## SrGeV₂O₈ (C2/c), at 600 K
DFT (r2SCAN) results
cubic forces at classical thermal displacements percent of harmonic: 20
four phonon percent of heat carrying phonons scattering: 14
tunnelling percent of conductivity: 35

## Na₂In₃Br₄Cl (C2/m)
DFT (r2SCAN) results
energy of formation: -1.25 eV/atom

## magnesium aluminium oxide (I4₁/amd)
DFT (r2SCAN) results
energy of formation: -3.17 eV/atom
experiment: MgAl2O4 (Fd-3m): formation enthalpy = -2299 kJ/mol (298 K, NIST-JANAF thermochemical tables)

## Sc4PdCu2Zn (R-3m)
DFT (r2SCAN) results
width of hyperbolic range: 0.00 eV
mean interband ε2 from 800 to 2500 nm: 26

## Ba₂LaTaO₆ (I4/m)
DFT-PBEsol results
lowest optical phonon at the zone centre (negative if imaginary): -51.77 cm⁻¹

## Pr2BiN (P4/nmm), holes
r2SCAN + spin-orbit coupling results
remark: The undoped crystal's own electrons and holes change the coefficient by 10 μV/K or more up to 10²⁰ per cm³ at 300 K, up to 10²¹ at 600 K and up to 10²¹ at 900 K, and the second set's often at heavier doping and lower temperature too. Those values, of which some even have their sign reversed, hang on the overlap, and on giving electrons and holes the same relaxation time. r2SCAN can close a real gap. In the DFT code and without spin-orbit coupling, HSE06 gives these bands no gap
Seebeck coefficient at 900 K (doping 1e+18 per cm³): -6 μV/K
Seebeck coefficient at 900 K (doping 1e+19 per cm³): -5 μV/K
Seebeck coefficient at 900 K (doping 1e+20 per cm³): 6 μV/K
Seebeck coefficient at 900 K (doping 1e+21 per cm³): 66 μV/K

## Cs₅SiAs₃ (Pnma)
r2SCAN+rVV10 results
bulk modulus: 18 GPa

## NH₄SmHP₃O₁₀ (P1̄)
r2SCAN+rVV10 results
shear modulus: 27.9 GPa
Young's modulus: 70.1 GPa
Poisson ratio: 0.26
density: 3.35 g/cm³
hydrostatic bulk modulus: 43.5 GPa
universal anisotropy index: 0.95

## In₂Ga₂P₃Sb (Cmm2)
DFT (LDA) results
lowest optical phonon at the zone centre (negative if imaginary): 56.63 cm⁻¹

## NaFeVS₃ (P2₁/m)
DFT (r2SCAN) results
energy above hull: 22 meV/atom
cohesive energy: 4.28 eV/atom
density: 3.19 g/cm³

## LuMn2Sb2 (P-3m1)
vdW-DF2 results
density of states within about 0.2 eV of the Fermi level: 0.894 states/eV per atom
largest spin moment on one atom: 3.601 μB

## BiTa₇O₁₉ (P6̄c2)
DFT (r2SCAN) results
energy of formation: -2.95 eV/atom

## ZnGaAlTe₄ (I4̄), (100) surface
DFT (r2SCAN) results
surface energy: 0.39 J/m2

## TlNbWO₆ (Imma)
DFT (r2SCAN) results
mean Bader charge (Tl): 0.88 e
mean Bader charge (Nb): 2.93 e
mean Bader charge (W): 3.20 e
mean Bader charge (O): -1.17 e

## Pd₄Mn₅ (Immm)
DFT-PBEsol results
remark: not the ground state
density of states within about 0.2 eV of the Fermi level: 0.841 states/eV per atom
spin polarisation near the Fermi level: -3.35 %
shear modulus (Hill average): 53.96 GPa
Young's modulus (Hill average): 141.3 GPa
largest spin moment on one atom: 3.808 μB
Poisson's ratio (Hill average): 0.309

## BaRh₄Si₄ (I4/m)
DFT (r2SCAN) results
field gradient Vzz (Si): 4.42 ×10²¹ V/m²
field gradient's asymmetry (Si): 0.75

## CaRhF₆ (R3̄)
DFT-PBEsol results
volume: 15.4 Å³/atom

## Ba₃Ga₂N₄ (Pnna)
DFT (r2SCAN) results
bulk over shear modulus: 2.51
longitudinal sound speed: 4.45 km/s
transverse sound speed: 2.27 km/s
mean sound speed: 2.55 km/s
Debye temperature: 288 K
minimum lattice thermal conductivity: 0.72 W/(m K)

## Fe₆PdPt₅ (Immm)
DFT (r2SCAN) results
remark: metallic, and in good metals electrons carry most of the heat
bulk over shear modulus: 2.50
longitudinal sound speed: 4.78 km/s
transverse sound speed: 2.44 km/s
mean sound speed: 2.74 km/s
Debye temperature: 339 K
minimum lattice thermal conductivity: 0.93 W/(m K)

## AgInS2 (R-3m)
DFT (r2SCAN) results
band gap at 300 K in r2SCAN: 0.40 eV
experiment: AgInS2 (phase not stated): band gap = 1.9 eV

## BaCr₂AsO₁₀ (P1̄)
DFT (r2SCAN) results
distance to the next valence band: 0.08 eV

## ZnGe(PO₄)₂ (C2/m)
DFT (r2SCAN) results
electron Frohlich coupling: 2.84
electron polaron binding: 159 meV
electron polaron mass: 0.80 m_e
hole Frohlich coupling: 5.51
mean longitudinal polar phonon: 54 meV

## Li₃MnRhO₆ (C2)
r2SCAN + spin-orbit coupling results
spin magnetisation: 0.11 T

## NbHfS₄ (P6̄m2)
r2SCAN+D3(BJ) results
lowest optical phonon at the zone centre (negative if imaginary): 22.45 cm⁻¹